Calculated properties

compound & symmetry & system & observed & method & bulk modulus B_0 [GPa] \\
\hline
iron niobium sulfide (FeNb2S4) & P-3m1, No. 164 & - & - & r2SCAN+rVV10 & 73 \\
Sr-Ca-Ni compound SrCaNi4 & F-43m, No. 216 & - & - & r2SCAN meta-GGA & 91 \\
NbGe2 & Pnma & - & - & GGA-PBEsol & 148 \\
Na-Hg-Pb compound Na2HgPb & F-43m, No. 216 & - & - & r2SCAN meta-GGA & 29 \\
Ca-Ti-Ir-Al compound CaTiIrAl & F-43m, No. 216 & - & - & PET-OMat-S (machine-learned potential) & 118 \\
TiGe2C3 & P63mc, No. 186 & - & - & GGA-PBEsol & 176 \\
calcium europium copper oxide (CaEu2Cu2O6) & C2/c, No. 15 & - & - & r2SCAN meta-GGA & 117 \\
barium gold bismuth selenide (BaAuBiSe3) & P21/m, No. 11 & - & - & PET-OMat-S (machine-learned potential) & 32 \\
AuCu2Sn & Amm2 & - & - & MACE-MPA-0 (machine-learned potential) & 89 \\
titanium iron rhodium germanide (TiFeRhGe) & F-43m, No. 216 & - & - & GGA-PBEsol & 218 \\
TlAgSnF6 & P312 & - & - & r2SCAN meta-GGA & 24 \\
Eu & Im-3m & - & Eu (bcc, Im-3m): bulk modulus 8.3 GPa (300 K) & LAK & 19 \\
PbGeSeO6 & P312, No. 149 & in the PbGeTeO6 lattice & - & MACE-MPA-0 (machine-learned potential) & 72 \\
yttrium silver fluoride (Y2AgF7) & R-3m, No. 166 & - & - & r2SCAN meta-GGA & 78 \\
alpha-Na2MoO4 & - & - & - & r2SCAN meta-GGA & 60 \\
MgNbPd6 & P4/mmm & - & - & r2SCAN meta-GGA & 176 \\
bismuth telluride (Bi10Te3) & R-3m, No. 166 & - & - & r2SCAN+rVV10 & 34 \\
Ni5Rh2Pt5 & C2/m & - & - & r2SCAN meta-GGA & 235 \\
K4Ge2Te & Fd-3m, No. 227 & - & - & r2SCAN+rVV10 & 12 \\
C7H12Cl6N6O6 & C2, No. 5 & - & - & r2SCAN+rVV10 & 20 \\
iron boride (FeB2) & P6/mmm, No. 191 & - & - & SevenNet-0 (machine-learned potential) & 245 \\
praseodymium aluminum oxide (PrAlO3) & R-3c, No. 167 & - & - & r2SCAN meta-GGA & 206 \\
zircon ErVO4 & - & - & bulk modulus 134 GPa (single crystal, single-crystal XRD in helium) & r2SCANh & 153 \\
B6TeO12 & R-3 & - & - & r2SCAN meta-GGA & 58 \\